DFT results

Task: estimate the r²SCAN result for rhombohedral Pb$_{7}$S$_{6}$Se (space group R$\bar{3}$).
Answer: unit-cell parameter a 11.23 Å, cell length c 10.40 Å, ρ$_{calc}$ 7.550 g/cc and mean nearest-neighbor separation 2.973 Å

Task: estimate the r²SCAN result for rhombohedral calcium tantalum oxide (Ca$_{3}$TaO$_{6}$) (space group R$\bar{3}$).
Answer: unit-cell parameter a 9.477 Å and cell length c 11.05 Å

Q: What does r²SCAN give for an arsenic substitutional on phosphorus in tetragonal AgPS$_{4}$Zn (space group I$\bar{4}$) (1/5 substitution)?
A: The unit-cell parameter a is 5.791 Å, the cell length c is 9.327 Å, the mean dopant–neighbour distance over the 4 closest atoms is 2.181 Å and the relative variation of the volume per atom is 0.821 %.

Task: estimate the B3LYP result for tetragonal Mo$_{5}$Si$_{3}$ (space group I4/mcm).
Answer: unit-cell parameter a 9.704 Å and cell length c 4.938 Å
When it is measured, a = 9.62, c = 4.9 Å (W5Si3 type).

Q: What does r²SCAN give for a tungsten substitutional on titanium in monoclinic intermetallic TiNb$_{5}$ (space group C2/m) (1/4 substitution)?
A: The unit-cell parameter a is 4.642 Å, the lattice parameter b is 13.95 Å, the cell length c is 3.296 Å, the mean dopant–neighbour distance over the 8 closest atoms is 2.804 Å and the relative variation of the volume per atom is -0.343 %.

Q: What does r²SCAN give for IrPtSi (space group P4/nmm)?
A: The unit-cell parameter a is 3.863 Å, the cell length c is 6.028 Å, the ρ$_{calc}$ is 15.34 g/cc, the mean nearest-neighbor separation is 2.310 Å and the average bond length from Ir to its 12 closest atoms is 2.721 Å.

Task: estimate the HSE06+D3 result for triclinic C$_{52}$H$_{46}$O$_{4}$ (space group P$\bar{1}$).
Answer: unit-cell parameter a 8.810 Å, lattice parameter b 9.108 Å, cell length c 11.83 Å, ρ$_{calc}$ 1.295 g/cc and mean nearest-neighbor separation 1.128 Å
Experimentally, it has a = 8.924, b = 9.155, c = 11.963 Å (single crystal, 100 K, single-crystal X-ray diffraction, on the paper's own axes).

Q: What does r²SCAN give for tetragonal Ag$_{3}$K$_{2}$LiO$_{8}$V$_{2}$ (space group P$\bar{4}$)?
A: The unit-cell parameter a is 5.642 Å, the cell length c is 7.350 Å, the ρ$_{calc}$ is 4.533 g/cc, the mean nearest-neighbor separation is 1.984 Å, the shortest Ag–X distance (X in the first shell) is 2.263 Å and the longest Ag bond length in the first coordination shell is 2.335 Å.

Task: estimate the PBEsol result for a titanium substitutional on europium in orthorhombic europium fluoride (EuF$_{3}$) (space group Pnma) (25% Ti doping).
Answer: unit-cell parameter a 6.153 Å, lattice parameter b 6.868 Å, cell length c 4.686 Å, mean dopant–neighbour distance over the 9 closest atoms 2.160 Å and relative variation of the volume per atom -1.485 %

Task: estimate the r²SCAN result for rhombohedral silver chloride (AgCl) (space group R3m) (remark: doubtful).
Answer: unit-cell parameter a 4.284 Å and cell length c 30.38 Å

Task: estimate the r²SCAN result for cubic intermetallic Ni$_{3}$AgIn$_{4}$ (space group Im$\bar{3}$m).
Answer: unit-cell parameter a 6.390 Å, ρ$_{calc}$ 9.460 g/cc, mean nearest-neighbor separation 2.767 Å, shortest Ag–X distance (X in the first shell) 2.767 Å and longest Ag bond length in the first coordination shell 2.767 Å

Q: What does rVV10 give for C15 Co$_{2}$Nb (space group Fd$\bar{3}$m)?
A: The unit-cell parameter a is 6.770 Å.
In the lab, Co2Nb (Fd-3m) shows a = 6.777 Å (MgCu2 type).

Task: estimate the r²SCAN result for rhombohedral AlBP$_{2}$ (space group R3m) (uniaxial strain ∥ [0001]: -1%).
Answer: unit-cell parameter a 3.533 Å, cell length c 17.65 Å, ρ$_{calc}$ 2.604 g/cc, mean nearest-neighbor separation 2.077 Å, shortest Al–X distance (X in the first shell) 2.258 Å and longest Al bond length in the first coordination shell 2.347 Å

Q: What does r²SCAN give for monoclinic BiBrCaS$_{2}$ (space group C2/m)?
A: The unit-cell parameter a is 13.44 Å, the lattice parameter b is 4.063 Å, the cell length c is 10.13 Å, the ρ$_{calc}$ is 4.721 g/cc, the mean nearest-neighbor separation is 2.718 Å and the angle β between the conventional lattice vectors a and c is 90.42 degrees.

Task: estimate the r²SCAN result for rhombohedral Li$_{2}$O$_{6}$SiTe (space group R3).
Answer: unit-cell parameter a 4.892 Å and cell length c 14.24 Å

Q: What does r²SCAN give for orthorhombic intermetallic LaAuCu$_{2}$ (space group Amm2)?
A: The unit-cell parameter a is 7.188 Å, the lattice parameter b is 4.251 Å, the cell length c is 9.976 Å, the ρ$_{calc}$ is 10.09 g/cc, the mean nearest-neighbor separation is 2.686 Å and the minimum distance from Au to any other atom is 2.689 Å.

Task: estimate the PBE+D3 result for γ'-CMo.
Answer: unit-cell parameter a 2.981 Å and cell length c 10.680 Å
In the lab, it shows a = 2.932, c = 10.97 Å (γ', TiAs type, 298 K).

Q: What does r²SCAN+D3(BJ) give for monoclinic C$_{6}$H$_{8}$O$_{2}$ (space group C2/c) (at p = 8 GPa)?
A: The unit-cell parameter a is 18.71 Å, the lattice parameter b is 3.339 Å, the cell length c is 13.90 Å, the ρ$_{calc}$ is 1.739 g/cc, the mean nearest-neighbor separation is 1.094 Å and the shortest H–X distance (X in the first shell) is 1.028 Å.
In experiments on C6H8O2 (C2/c), a = 20.01, b = 4.02, c = 15.82 Å (X-ray rotation and precession photographs, on the paper's own axes).

Task: estimate the r²SCAN result for wurtzite GaP ((11$\bar{2}$0) biaxial strain, ε = -1.5%).
Answer: unit-cell parameter a 3.805 Å, cell length c 6.241 Å, ρ$_{calc}$ 4.224 g/cc, mean nearest-neighbor separation 2.334 Å, shortest P–X distance (X in the first shell) 2.334 Å and longest P bond length in the first coordination shell 2.347 Å
Measurements on GaP (P63mc) find a = 3.839, c = 6.34 Å (nanostructure, powder X-ray diffraction). Measurements on unstrained GaP (cubic -43m, F-43m) find a density of 4130 kg/m³.